DFT results

We ran DFT (PBEsol) on cubic Ac$_3$In (No. 221) (wavelength: 532, thickness: 10) and found that its yellowness b* is 1, its chroma C* is 5, its share of sunlight that a flat surface absorbs is 32 %, its transmittance of daylight through a film 10 nm thick is 19 %, its width of the hyperbolic range of photon energy is 0.00 eV and its contrast of the reflectance between polarisations at 532 nm is 0 points.
We ran r2SCAN meta-GGA on α-GeTe (No. 160) (-1.6% (0001) biaxial strain) and found that its lattice constant a is 4.120 Å, its lattice constant c is 11.24 Å, its density is 6.038 g/cm³, its mean distance to the nearest neighbour is 2.793 Å, its shortest distance from Ge to its first shell of neighbours is 2.793 Å and its longest distance from Ge to its first shell of neighbours is 3.297 Å. In experiments on unstrained GeTe (R3m), a = 4.16, c = 10.677 Å (powder XRD) and the density is 6.14 g/cm³.
When tetragonal CrLiSe$_2$ (No. 141) is calculated with r2SCAN meta-GGA, the density is 4.85 g/cm³, the energy above competing phases is 138 meV/atom, the cohesive energy is 3.51 eV/atom and the states at Fermi level is 0.10 per eV per atom.
When tetragonal CsNi$_2$P$_2$ (No. 139) is calculated with DFT (PBEsol), the phonon-limited resistivity at 300 K along the best direction is 18.73 μΩ cm, the ratio of the highest to the lowest resistivity by direction is 17.27 and the resistivity at 300 K of a square wire 8 nm wide is 27.6 μΩ cm.
When trigonal CoO$_5$Sr$_3$ (No. 147) is calculated with r2SCAN meta-GGA, the magnetic moment is 0.00 μB per atom.
We ran PET-OMAD-S (machine-learned potential) on SiSn (Imm2) and found that its shear modulus (Hill average) is 23.63 GPa, its Young's modulus (Hill average) is 61.74 GPa, its Poisson's ratio (Hill average) is 0.306, its Vickers hardness (empirical estimate) is 3.569 GPa, its longitudinal speed of sound in a polycrystal is 4.432 km/s and its transverse speed of sound in a polycrystal is 2.343 km/s.
We ran GFN1-xTB (tight binding) on trigonal C$_4$GeSi$_3$ (No. 156) (+0.75% (0001) biaxial strain) and found that its energy relative to the unstrained cell is 1.859 meV/atom and its mean in-plane stress, positive in tension is 3.408 GPa.
We ran r2SCAN+rVV10 on orthorhombic H$_3$MnN (No. 28) and found that its largest atomic moment is 3.46 μB, its magnetisation is 0.00 T and its lead of parallel spins over the best other order is -386 meV per magnetic atom.
We ran DFT-LDA on rock-salt LaP (pressurized to 6 GPa) and found that its density of states within about 0.2 eV of the Fermi level is 0.151 states/eV per atom and its mean Fermi velocity is 4.283 10⁵ m/s.
We ran LAK on cubic Hg$_2$S (No. 224) (remark: doubtful) and found that its density of states within about 0.2 eV of the Fermi level is 0.703 states/eV per atom.
We ran HSE06 hybrid DFT on cubic Ca$_3$Ga$_2$O$_{12}$Si$_3$ (No. 230) and found that its calculated least direct gap is 6.44 eV.
When the (010) surface of In2AlAs2Sb (Imm2) (6.5 Å film) is calculated with SevenNet-0+D3(BJ) (machine-learned potential), the surface energy is 0.63 J/m².
When rhombohedral LaN$_2$Sr$_2$ (No. 166) is calculated with r2SCAN+rVV10, the density is 4.59 g/cm³, the cohesive energy is 4.60 eV/atom and the states at Fermi level is 0.168 per eV per atom.
When Hg5Cd3Se4 (P3m1) is calculated with r2SCAN+rVV10, the formation energy is -0.35 eV per atom.
We ran r2SCAN+rVV10 on orthorhombic CaNiSi (No. 62) and found that its formation energy is -0.52 eV per atom.
When rock-salt HfN (No. 225) (+3% [001] uniaxial strain, lateral dimensions fixed) is calculated with optB86b-vdW, the density of states within about 0.2 eV of the Fermi level is 0.318 states/eV per atom, the mean Fermi velocity is 10.37 10⁵ m/s, the Drude plasma energy (mean over directions) is 9.011 eV, the Drude plasma energy (in the basal plane) is 9.122 eV, the Drude plasma energy (along c) is 8.786 eV and the resistivity times mean free path, ρλ (mean over directions) is 6.701 10⁻¹⁶ Ω m². In experiments on HfN (Fm-3m), the plasma energy is 8.01 eV (film, 295 K, Drude-Lorentz fit to published optical spectra) and the plasma energy is 8.09 eV (film, 295 K, Drude-Lorentz fit to published optical spectra).
When orthorhombic EuNbO$_6$Ti (No. 19) is calculated with r2SCAN meta-GGA, the volume is 12.1 Å³ per atom.
When CsLi2PbCl5 (P4/mmm) is calculated with r2SCAN meta-GGA, the electronic permittivity is 3.28.
When tetragonal KO$_2$V (No. 122) is calculated with HSE06 hybrid DFT, the calculated band gap is 1.87 eV.
We ran DFT (PBE) on Ta2Nb2CN3 (P-6m2) (+0.8% biaxial strain in the (0001) plane) and found that its calculated band gap is 0.00 eV.
We ran MEAM (force field) on beta-CuPd (+2.4% (001) biaxial strain) and found that its lowest optical phonon at the zone centre (negative if imaginary) is 162.2 cm⁻¹.
We ran r2SCAN with spin-orbit coupling, self-consistent on C14 Laves phase Fe$_2$Ta and found that its self-consistent anisotropy constant K in r2SCAN is 0.56 MJ/m³ and its self-consistent anisotropy energy per magnetic atom in r2SCAN is 0.071 meV.
We ran LAK on tetragonal CaMg$_2$NSb (No. 123) and found that its magnetic moment is 0.00 μB per atom.
We ran BLYP on a (010)-oriented orthorhombic HfSi$_4$Ti surface (No. 38) (slab thickness = 7.2 Å) and found that its density of states within about 0.2 eV of the Fermi level is 0.660 states/eV per atom.